[HSE06] Bi2Ba5O10(010) surface in Cc, terminated by Ba2O2 over O, from the bulk band edges: VBM depth below vacuum = 4.89 eV
[r2SCAN] LiGaGeO4 in R3: volume = 12.4 Å³ per atom [expt.: LiGaGeO4 (R-3): volume 12.41 Å³/atom (diffraction)]
[r2SCAN+rVV10 shifted to the HSE06 gap] InGeF3 in P2_1/m: direct absorption edge (α = 1 μm⁻¹) = 4.09 eV, calculated optical absorption onset relative to E_g = 0.57 eV, direct absorption edge (α = 10 μm⁻¹) = 4.40 eV, absorption coefficient at 589 nm from direct transitions = 0.00 per μm, ideal solar cell efficiency for a 0.5 μm thick absorber with direct absorption only = 0.0 %
[r2SCAN] LaRh2B2 in I4/mmm: heat of formation = -0.72 eV per atom
[r2SCAN] Nb4B3C2 in Cmcm: compression modulus = 295 GPa
[r2SCAN] La2O4 in Immm, calculated at 300 K: median group speed of heat-carrying modes in the direction of best heat conduction = 2.1 km s⁻¹, median relaxation time τ of the heat carriers in the direction of maximum thermal conductivity = 7.2 ps
[r2SCAN] AlScCO in P6_3mc, calculated at 600 K: cubic-to-harmonic force ratio in percent at classical thermal displacements = 19, four-phonon scattering as a percentage of all scattering of heat-carrying phonons = 7, percent of lattice heat conduction due to interband phonon tunneling = 3
[r2SCAN] Zn3V2 in I4/mmm: N(E_F) = 0.36 per eV per atom
[HSE06+SOC] Cu2GeO3 in Cc: n_i(900 K) = 1.7e+16 per cm³
[r2SCAN+rVV10, against HSE06's band edges] HfSe2 in P-3m1, As interstitial: donor depth below E_c = 0.13 eV, acceptor ionization energy = 1.03 eV, ionization energy of the deepest defect level, measured from the nearer band edge = 0.36 eV
[r2SCAN+rVV10] (OF2)(PF5) in Pmn21: heat of formation = -1.89 eV per atom
[r2SCAN with HSE06 band edges] AgLa3SiS7 in P6_3, antisite Ag on the La sublattice, growth conditions giving the lowest defect formation energy: formation energy in the -1 charge state with the Fermi level at the valence band maximum = 2.71 eV, formation energy in the -2 charge state with the Fermi level at the valence band maximum = 3.79 eV
[r2SCAN] Fe5Mn3TaHf3 in P3m1: calculated SOC-corrected band gap = 0.00 eV
[SevenNet-0+D3(BJ) (machine-learned potential)] C2BrNO in P-1 (remark: doubtful: it relaxed to a cell whose proportions differ from the given one's by over 8%): frequency of the lowest Γ-point optical mode (negative values denote imaginary frequencies) = 42.84 cm^-1
[HSE06] Rb2SbB3O8 in P2_1/c: calculated VBM–CBM gap = 5.67 eV
[r2SCAN] Rh2ScY in P4/mmm: compression modulus = 131 GPa
[r2SCAN] Zn2AsPO7 in Cm: maximum clamped-ion Pockels coefficient = 0.53 pm/V
[r2SCAN] Al2RhCr in Fm-3m: abs. cross section per particle volume (small sphere in water, 400–700 nm) = 15 μm²/μm³, abs. cross section per particle volume (small sphere in water, 700–1350 nm) = 7.7 μm²/μm³
[DD-RSH-CAM] delafossite CuAlO2 in R-3m, +1.6% uniaxial strain along [11-20]: calculated VBM–CBM gap = 4.40 eV
[r2SCAN] Pd9SnBi2 in P4/mmm: single-crystal elastic constant C11 = 188 GPa, single-crystal elastic constant C12 = 124 GPa, single-crystal elastic constant C13 = 128 GPa, single-crystal elastic constant C33 = 189 GPa, single-crystal elastic constant C44 = 44.2 GPa, single-crystal elastic constant C66 = 46.0 GPa
[r2SCAN] AlCd2AgSe4(001) surface in I-42m: surface energy γ = 0.43 J/m²
[r2SCAN] Sn3Pu4O4 in I4/mmm: heat of formation = -2.28 eV per atom
[strained cells' stresses (r2SCAN+rVV10)] As2Se3 in Pnma: longitudinal elastic stiffness given to AMSET = 38 GPa
[r2SCAN] SbTeI in C2/m: heat of formation = -0.27 eV per atom [expt.: formation enthalpy -55.9 kJ/mol (at 298 K, by electromotive force measurements)]
[r2SCAN] ordered LaGa1.5Al1.5 in P-6m2: ħω_p = 3.41 eV, root mean square (RMS) electron velocity on the Fermi surface = 5.50 ×10⁵ m/s, ρ·λ = 25.0 ×10⁻¹⁶ Ω m², ω_p,min = 2.65 eV, plasma frequency along the direction where it is highest = 4.56 eV, ρλ along the most favorable axis = 14.0 ×10⁻¹⁶ Ω m²
[SevenNet-0 (machine-learned potential)] TaTiNb4Si4 in P4/m, +0.5% biaxial strain in the (001) plane: frequency of the lowest Γ-point optical mode (negative values denote imaginary frequencies) = 68.36 cm^-1
[HSE06+BSE] MgNaBN2 in I-4m2, [001] axis strained uniaxially by -1.5%: E_B of the lowest-lying direct exciton = 1.168 eV, energy of the lowest optically active exciton = 3.389 eV, BSE refractive index at 589 nm = 1.894
[r2SCAN] Tl6Hg(21-31) surface in R-3: work function Φ = 3.54 eV
[r2SCAN] Zn2SiO4 in R-3: root-mean-square displacement of Zn along one axis at 0 K = 0.043 Å, root-mean-square displacement of Si along one axis at 0 K = 0.041 Å, root-mean-square displacement of O along one axis at 0 K = 0.058 Å
[r2SCAN+rVV10 shifted to the HSE06 gap] Ga2ZnPo4 in P-42m: refractive index n (λ → ∞) = 3.62, electronic part of the relative permittivity (ε_el) = 13.1, RI at 589 nm = 4.04, optical anisotropy Δn in the long-wavelength limit = 0.005, 589 nm birefringence = 0.454, direct absorption edge (α = 1 μm⁻¹) = 0.61 eV
[r2SCAN] PdCo2Nb in R-3m: volume = 13.2 Å³ per atom
[r2SCAN] Ca3SiN3F(001) surface in C2/c, terminated by CaF over N (remark: The ionisation energy lies outside the usual range, so it may be wrong): isotropic part of the surface stress tensor (positive for tension) = 0.5 N/m